* CsCr5S8 (C2/m): r2SCAN atomic volume 19.3 A^3/atom; vs measured: volume 18.73 Å³/atom (diffraction)
* PdAg4Zn15 (P4/mmm): r2SCAN interband ε2 at 0.5 eV 51, interband ε2 at 0.75 eV 15, interband ε2 at 1 eV 19, interband ε2 at 1.25 eV 28, interband ε2 at 1.5 eV 26, interband ε2 at 2 eV 17
* Ta3SBr7 (Cm): r2SCAN+rVV10 atomic volume 25.0 A^3/atom
* As1 H1 Mg1 Ra1 (P3m1): PBEsol formation energy per atom -0.76 eV atom⁻¹
* barium magnesium gallium arsenide (Ba2MgGa2As4) (C2/m), temp. 300 K: r2SCAN+rVV10 cubic force at classical thermal amplitudes (% of harmonic) 21, 100 × τ_4ph⁻¹/τ_total⁻¹ for heat-carrying modes 23, tunnelling contribution as a percentage of thermal conductivity 13
* intermetallic Zn2Ga2Bi (I4/mmm): r2SCAN worst-axis resistivity scaling figure of merit ρ0 × λ 17.0 ×10⁻¹⁶ Ω m²
* copper platinum sulfide (CuPt2S4) (P2/m), S-site As (As_S), Wyckoff 2n, x = 0.24, y = 0.5, z = 0.78, optimum growth conditions for this defect to form: r2SCAN with HSE06 band edges charge-state 0 formation energy (EF at the VB maximum) 1.53 eV, charge-state -1 formation energy (EF at the VB maximum) 1.56 eV
* scandium tin telluride (Sc2SnTe4) (C2/m): r2SCAN+rVV10 calculated electronic band gap 0.09 eV
* CrFeIr2 (Pmmm): r2SCAN + spin-orbit coupling magnetic anisotropy energy density 10.5 MJ/m³, magnetic anisotropy ΔE 1.8 meV per magnetic atom
* bixbyite Sc2O3, Mg–Al defect pair (Mg_Sc–Al_Sc): HSE06 (remark: the host may rearrange around Al_Sc–Mg_Sc(+1); the host may rearrange around Al_Sc–Mg_Sc(+2)) (2+/+) charge transition level above the VBM 0.38 eV, (2+/+) charge transition level below the CBM 5.31 eV
* potassium barium niobium oxide (KBa2Nb3O9) (P-3m1): isotropic Eliashberg theory in PBEsol Tc (isotropic Migdal–Eliashberg) 0.0 K
* cesium calcium chloride (Cs4Ca3Cl10) (I4/mmm): HSE06 calculated electronic band gap 6.65 eV
* Rh6Al2B (Fm-3m): r2SCAN density of states at the Fermi level 0.62 per eV per atom
* Li8SnO6 (R-3), holes: r2SCAN + spin-orbit coupling maximum power factor per unit relaxation time (PF/τ) at 300 K 29 ×10¹⁰ W/(m K² s), maximum power factor per unit relaxation time (PF/τ) at 600 K 40 ×10¹⁰ W/(m K² s), maximum power factor per unit relaxation time (PF/τ) at 900 K 40 ×10¹⁰ W/(m K² s)
* Sc6Mg2ON (Fm-3m): r2SCAN bulk modulus 93 GPa
* gamma-SeO2 (Pmc2_1), -2% biaxial strain parallel to (001): rev-vdW-DF2 energy difference ΔE with respect to the unstrained lattice 3.198 meV per atom, direction-averaged in-plane stress σip (positive for tension) -1.595 GPa
* La2 Mg1 O2 Se2 (P-4m2): DD-RSH-CAM with spin-orbit coupling calculated electronic band gap 4.09 eV
* samarium nickel arsenide (SmNiAs) (P-6m2): r2SCAN 4p orbital population per As atom (occupied states) 3.9, As 4p-band center vs. EF (occupied states) -3.56 eV
* BaTi4O3N3 (I4/mmm), compare: mixture: PBEsol GGA-PBEsol atomic volume 11.43 A^3/atom, E_form at the PBEsol level -2.445 eV atom⁻¹
* B1 Ca1 Ga1 O4 (Ccc2): TASK calculated electronic band gap 6.33 eV
* zinc aluminum sulfide (Zn5Al2S8) (I-4m2), p-type conduction: HSE06 + spin-orbit coupling Seebeck coefficient α for a doping density of 1e+18/cm³ at 900 K 792 μV K⁻¹, Seebeck coefficient α for a doping density of 1e+19/cm³ at 900 K 594 μV K⁻¹, Seebeck coefficient α for a doping density of 1e+20/cm³ at 900 K 396 μV K⁻¹, Seebeck coefficient α for a doping density of 1e+21/cm³ at 900 K 200 μV K⁻¹
* C1 Ge9 (010) (Cm), thickness t = 7.7 Å: HSE06 calculated minimum direct band gap 0.570 eV
* I4_1/amd TiO2(112)/Pm-3m PbTiO3(100): r2SCAN+rVV10 interface separation energy 1.54 J/m^2, shortest interfacial contact distance 1.85 Å, potential step due to the interface dipole 1.41 eV
* Mg3Au2Al5 (Cm): r2SCAN formation energy per atom -0.24 eV atom⁻¹
* Ba2CeZrS6 (P21/c): r2SCAN+rVV10 shifted to the HSE06 gap calculated E_onset − Eg 0.32 eV, direct absorption edge (α = 10 μm⁻¹) 2.49 eV, α_dir(589 nm) 0.00 per μm, ideal solar conversion efficiency of a 0.5 micron thick PV cell without phonon-assisted absorption 12.5 %
* copper iridium sulfide (CuIrS2) (P2/m): r2SCAN energy above the convex hull 87 meV per atom, E_coh per atom 4.58 eV atom⁻¹, mass density 7.91 g cm⁻³, E_form (SOC) -0.348 eV atom⁻¹
* C5 Ge4 Si7 (Pm): GFN1-xTB (tight binding) atomic volume 15.5 A^3/atom
* Sr3Al2P4 (C2/c): an estimate of Ce³⁺'s light (r2SCAN+U ΔSCF and a learned potential's force constants) estimated Ce³⁺ Stokes shift 0.16 eV, estimated FWHM of each of the two Ce³⁺ emission bands at 300 K 155 meV
* CaAl2O4 (P21): r2SCAN bulk modulus 86 GPa
* Ba1 F1 P1 Zn1 (P4/nmm): DD-RSH-CAM with spin-orbit coupling calculated electronic band gap 1.69 eV
* N1 O5 Sc5 (C2/m): r2SCAN bulk modulus 180 GPa
* intermetallic Mg6InSn (P4/mmm): r2SCAN small-sphere absorption in water over the 400–700 nm range 8.0 μm²/μm³, small-sphere absorption in water over the 700–1350 nm range 3.0 μm²/μm³